DFT results

At the optB88-vdW level, β-O (R-3m) (at 1.5 GPa) shows a maximum spin magnetic moment on a single atom of 1.000 μB.
At the WC level, Cu substituting for Ni (next to 4 C) in CsNiC2N2Cl (I4/mmm) (1 in 4) shows a maximum spin magnetic moment on a single atom of 1.520 μB.
At the rev-vdW-DF2 level, iron copper oxide (FeCuO3) (R-3) shows a maximum spin magnetic moment on a single atom of 1.706 μB.
At the DD-r2SCANH level, gadolinium copper oxide (GdCuO2) (P63/mmc) ((0001) biaxial strain, ε = -1%) shows a maximum spin magnetic moment on a single atom of 6.944 μB.
At the HSE06 level, AsBaO6Os (P312) (remark: not the ground state) shows a maximum spin magnetic moment on a single atom of 1.643 μB.
At the HSE06 level, chromium bismuth oxide (CrBiO3) (Pm-3m) shows a maximum spin magnetic moment on a single atom of 2.506 μB. As measured, CrBiO3 (monoclinic distorted perovskite, C2/c) has an ordered moment of 2.55 μB (powder, for Cr, neutron diffraction).
At the PBEsol+U level, Li3UO4 (I4/mmm) shows a maximum spin magnetic moment on a single atom of 1.129 μB.
According to vdW-DF2, cesium vanadium trichloride (CsVCl3) (P63/mmc) (+1.5% (0001) biaxial strain, out-of-plane dimension fixed) (remark: doubtful: the run may have ended in a false, metastable or unconverged electronic or spin state) has a maximum spin magnetic moment on a single atom of 2.111 μB. When unstrained CsVCl3 (P63/mmc) is measured, the ordered moment is 1.97 μB (for V, extrapolated to 0 K, by neutron scattering).